Simulation summary

formula, space group, system, functional, remark, result, lab value
NiPtO4, P-3m1, 1 + 1 superlattice, rVV10, -, harmonic mean of the directional hole effective masses 2.243 m_0; isotropic shear modulus μ (Hill approximation) 44.52 GPa; Young's modulus (Voigt–Reuss–Hill average) 112.3 GPa; elastic stiffness coefficient c11 296.5 GPa; elastic stiffness coefficient c12 88.98 GPa; elastic stiffness coefficient c13 31.52 GPa, -
CsKIn2Cl4 (cesium potassium indium chloride), P2/m, -, r2SCAN+rVV10, -, magnitude of e²qQ/h at the K site 0.692 MHz; position of the highest-frequency peak in the potassium NQR spectrum 0.384 MHz, -
CuGaTeS, I212121, at 600 K, r²SCAN, -, 50% thermal conductivity accumulation frequency at 100 nm grain size 42 cm-1; 90% thermal conductivity accumulation frequency at 100 nm grain size 72 cm-1, -
NbRhPt3, Cmcm, -, r²SCAN, -, "plasma frequency 3.40 eV; Fermi velocity vF (rms) 2.76 ×10⁵ m/s; bulk resistivity × electron mean free path 13.5 ×10⁻¹⁶ Ω m²; ωp,min 2.94 eV; ħω_p (max) 3.63 eV; ρλ product along the best axis 11.9 ×10⁻¹⁶ Ω m²", -
intermetallic Cr2Ni5Rh5, C2/m, -, r²SCAN, -, average volume per atom 12.4 Å^3/atom, -
intermetallic Ta3Nb3Pd2, C2/m, -, r²SCAN, -, perceptual lightness L* 83; a* 0.00; CIE 1976 b* coordinate 4; colour coordinate C* (CIELAB) 4, -
3R-MoSe2, R3m, -2% uniaxial strain along [0001], rev-vdW-DF2, -, me* 0.59 m_0, "MoSe2 (1H monolayer, P63/mmc): electron mass = 0.8 m_e (monolayer, temperature dependence of Shubnikov-de Haas oscillation amplitude)"
SrCuScTe2Se, Cmcm, -, r2SCAN+rVV10, -, one-dimensional rms displacement of Sr atoms at 0 K 0.046 Å; one-dimensional rms displacement of Cu atoms at 0 K 0.053 Å; one-dimensional rms displacement of Sc atoms at 0 K 0.050 Å; one-dimensional rms displacement of Te atoms at 0 K 0.038 Å; one-dimensional rms displacement of Se atoms at 0 K 0.042 Å, -
intermetallic Au2GaBi, R-3m, -, r²SCAN, -, imaginary part of the interband dielectric function at 0.5 eV 58; imaginary part of the interband dielectric function at 0.75 eV 63; imaginary part of the interband dielectric function at 1 eV 60; imaginary part of the interband dielectric function at 1.25 eV 48; imaginary part of the interband dielectric function at 1.5 eV 30; imaginary part of the interband dielectric function at 2 eV 17, -
C6H8N2O2, P21/c, pressurized to 8 GPa, r2SCAN+rVV10, -, average volume per atom 6.7 Å^3/atom, "C6H8N2O2 (P21/c) at ambient pressure: volume = 9.31 Å³/atom (293 K, diffraction)"
CuVTe2 (copper vanadium telluride), P21/m, -, r²SCAN, -, density of states at the Fermi energy 0.14 per eV per atom, -
intermetallic MgInAl, I4mm, "neutral vacant In site, 27-atom cell, chemical potentials of the pure elements", r²SCAN, doubtful, energy of formation 0.54 eV, -
Ca2Pt3O8 (calcium platinum oxide), R-3m, holes, HSE06 + SOC, -, (PF/τ)_max (300 K) 6.1 ×10¹⁰ W/(m K² s); (PF/τ)_max (600 K) 10 ×10¹⁰ W/(m K² s); (PF/τ)_max (900 K) 11 ×10¹⁰ W/(m K² s), -
SrMgHgF6 (strontium magnesium mercury fluoride), P-31c, -, r2SCAN shifted to the HSE06 gap, -, long-wavelength refractive index 1.49; ε∞ 2.23; refractive index at a wavelength of 589 nm 1.50; birefringence in the long-wavelength limit 0.032; birefringence at a wavelength of 589 nm 0.034; νd 61, -
CoRu on amorphous HfO2, -, -, r²SCAN, a learned potential made the glass; this method failed a lab check: effective work function on HfO₂, effective metal work function 4.400 eV, -
BaSbSe2F, P-1, at T = 300 K, r2SCAN+rVV10, -, heat-carrier mean free path (median) 11 nm; median velocity of the phonons responsible for heat conduction 1.4 km s⁻¹; κ-weighted median phonon relaxation time 8.9 ps, -